DFT results

HSE06+D3 predicts that cubic IrV2O7 (Pa-3) has a theoretical smallest valence-to-conduction band separation at the same k-point of 0.94 eV and a crystal density of 4.38 g/cc.

r2SCAN+rVV10 predicts that monoclinic MnAsSe4 (C2/m) has a C11 of 34.4 GPa, a C12 of 18.2 GPa, a C13 of 20.7 GPa, a C22 of 110 GPa, a C23 of 31.3 GPa and a C33 of 122 GPa.

PBEsol gives a neutral Pd vacancy (13-fold site) in MgPd5Zn2 (I4/mmm) (32-atom cell) a density of states N(E) averaged over approximately EF ± 0.4 eV of 0.285 states/eV per atom.

r2SCAN+rVV10 predicts that C10H7BF2N2O2 (P-1) has a volume per atom of 9.7 Å3/atom. Measurements on C10H7BF2N2O2 (P-1) find a volume of 10.22 Å³/atom (123 K, diffraction).

r2SCAN+rVV10 predicts that monoclinic RuH2Cl6 (C2/c) has an electron effective mass m* of 8.90 m_e.

r2SCAN predicts that cubic BaMg3Ir (Pm-3m) has a perceptual lightness L* of 71, a CIELAB red-green coordinate a* of -2, a CIELAB yellow-blue coordinate b* of -7 and a C* of 8.

r2SCAN+rVV10 gives tetragonal Tl9CeTe6 (I4/m) a C11 of 52.9 GPa, a C12 of 20.8 GPa, a C13 of 20.2 GPa, a C33 of 46.9 GPa, a C44 of 15.9 GPa and a C66 of 15.3 GPa.

r2SCAN shifted to the HSE06 gap predicts that triclinic K4Mo3O7(O2)4·2H2O (P-1) has a static refractive index n(0) of 1.79, a clamped-ion dielectric permittivity ε(∞) of 3.19, a 589 nm refractive index of 1.82, a static electronic birefringence of 0.044, an optical birefringence at 589 nm of 0.053 and a reciprocal dispersive power of 29.

PET-MAD-S 1.6 (machine-learned potential) gives Cu2AlBSe4 (I-4) (+3% uniaxial strain along [001], other dimensions held) (remark: without LO-TO splitting) an ω_max(Γ) of 506 cm^-1.

HSE06 gives a neutral niobium-on-gallium antisite defect (Nb(Ga)) in tetragonal Nb2MoGa2 (P4/mbm) (30-atom cell, μi = μi(pure element)) (remark: doubtful: it includes the strain energy of another functional's geometry) a formation energy of 3.42 eV.

PET-OMAD-S (machine-learned potential) gives monoclinic ordered MgAl0.5In1.5Te4 (C2) a compression modulus of 24 GPa.

r2SCAN gives Sr2Ir2Ga2B (C2/m) a PDOS(EF) of strontium 4d orbitals per eV per atom of Sr of 0.38, a PDOS(EF) of iridium 5d orbitals per eV per atom of Ir of 0.35, a PDOS(EF) of gallium 4s orbitals per eV per atom of Ga of 0.057, a PDOS(EF) of gallium 4p orbitals per eV per atom of Ga of 0.46 and a PDOS(EF) of boron 2p orbitals per eV per atom of B of 0.28.